SrBaF₄ (Pmn2₁) / r2SCAN / density ρ: 5.10 g cm⁻³ / cohesive energy E_c: 5.40 eV/atom
BeNbB (I4₁md) / r²SCAN, Reuss's bound at 300 K / Reuss bulk modulus K_R at 300 K (r2SCAN): 226.8 GPa
K6Gd4O9 (P2/m) / r2SCAN / formation energy with respect to competing phases: 41 meV per atom
Pb₂LiRbTe₃ (R3m) / r2SCAN / ε_s: 25
B20 NiSi (P2₁3), (001)-plane biaxial strain: +1% / PBEsol / DOS within ~0.2 eV of E_F: 0.350 states/eV per atom
Al₂Cu₂Si₃P₇ (C2) / r²SCAN, at 300 K with vibrations / mean atomic volume at T = 300 K (r²SCAN, lattice vibrations included): 18.69 Å³ per atom
L10 NiCu (P4/mmm) / LDA / mean Fermi speed: 2.977 10⁵ m/s
ferroelectric NaNO₂ / r2SCAN (remark: doubtful) / harmonic mean of the directional hole effective masses: 9.317 m0
Au2S (Pn-3m) / PBEsol / lowest q = 0 optical phonon frequency ν_opt (minus sign if imaginary): 18.25 cm^-1
MnP-type CoP / LDA / mean atomic volume: 11 Å³ per atom; vs experimental value: volume 11.66 Å³/atom (diffraction)
ThAc₂O₄I₂ (I4/mmm) / r²SCAN+rVV10 / ΔE_f: -3.4 eV/atom
Ca2ReTcO6 (P21/c), double counting: following, kelvin: 600 / PBEsol+DMFT at 600 K, paramagnetic / DMFT gap in the paramagnetic phase: 0.0 eV / mass enhancement m*/m from DFT+DMFT: 2.2 / coefficient of the T-linear electronic heat capacity per formula unit in DMFT: 20.5 mJ/(mol K²) / maximum single-axis long-lived local moment of the paramagnetic phase from DMFT: 1.3 μ_B / largest equal-time local moment ⟨m_z²⟩^(1/2) from dynamical mean-field theory (DMFT): 2.07 μ_B
TiSSe, sheet, parallel bilayer, Se-on-S stacking / r2SCAN / DOS within ~0.2 eV of E_F: 0.190 states/eV per atom
Pb₅SnC₆O₁₈ (Cm) / HSE06 / computed electronic band gap: 4.2 eV
LiYbBi (P63mc) / r²SCAN+rVV10 / mean atomic volume: 25 Å³ per atom
AlCuPt (P3m1) / SevenNet-0 (machine-learned potential) / lowest q = 0 optical phonon frequency ν_opt (minus sign if imaginary): 72.79 cm^-1